* Al4NbZr (F-43m): optB86b-vdW ΔHf -0.4 eV per atom
* zinc-blende GaAs (F-43m), Sb on Ga's site: DD-RSH-CAM (2+/+) double donor level above the valence band 0.88 eV, (2+/+) double donor level below the conduction band 0.65 eV, (+/0) donor level above the valence band 1.21 eV, (+/0) donor level below the conduction band 0.32 eV
* MgNa2Te2 (Ibam): r²SCAN+rVV10 electron effective mass m* 0.23 m_0
* B2 CsCl: r²SCAN+rVV10 gravimetric heat capacity at constant volume (298 K) 0.291 kJ/(kg K)
* GaCdCuS3 (Cm): strained cells' stresses (r²SCAN+rVV10) AMSET input longitudinal modulus 114 GPa
* B1 SrO: r2SCAN average volume per atom 17 Å³ per atom; vs experiment: volume = 17.01 Å³/atom (diffraction)
* Zn2CdMgTe4 (I-4): r²SCAN+rVV10 ρ_calc 5.22 g/cm³, energy above the lowest-energy combination of other phases 10 meV atom⁻¹, atomisation energy per atom 2.71 eV per atom
* GaYN2 (I-42d): mTASK hole eff. mass (directional harmonic avg.) 1.165 m_0
* antiperovskite AlDy3C: r2SCAN wavelength of the dip in R(λ) 740 nm, reflectance at the dip minimum 41 %
* In3Hg2CdSb3O3 (Cm): PBEsol average volume per atom 30 Å³ per atom
* AuCa2P (Fm-3m): r2SCAN elastic modulus c11 136 GPa, elastic modulus c12 20.8 GPa, elastic modulus c44 22.9 GPa
* Sc9Mg3O2 (P-3m1): r2SCAN (remark: metallic, and in good metals electrons carry most of the heat) B/G ratio 1.46, longitudinal speed of sound 6.75 km s⁻¹, speed of sound (transverse waves) 4.04 km s⁻¹, mean sound velocity vm 4.47 km s⁻¹, ΘD 492 K, theoretical minimum κL 1.1 W m-1 K-1
* CaBa (Fd-3m): PBEsol (remark: doubtful) electronic mean free path at T = 300 K 5.721 nm
* TiHfRbN3 (Cmcm), neutral N monovacancy: r2SCAN total magnetic moment difference (cell with one vacancy minus perfect cell) 0.00 μ_B
* LiMgPdSn-type RuCoVSi: r2SCAN ρ_calc 8.14 g/cm³
* Au4IrSc5 (P4/mmm): r2SCAN ⟨q_Bader⟩(Sc) 1.66 e, ⟨q_Bader⟩(Ir) -1.86 e, ⟨q_Bader⟩(Au) -1.61 e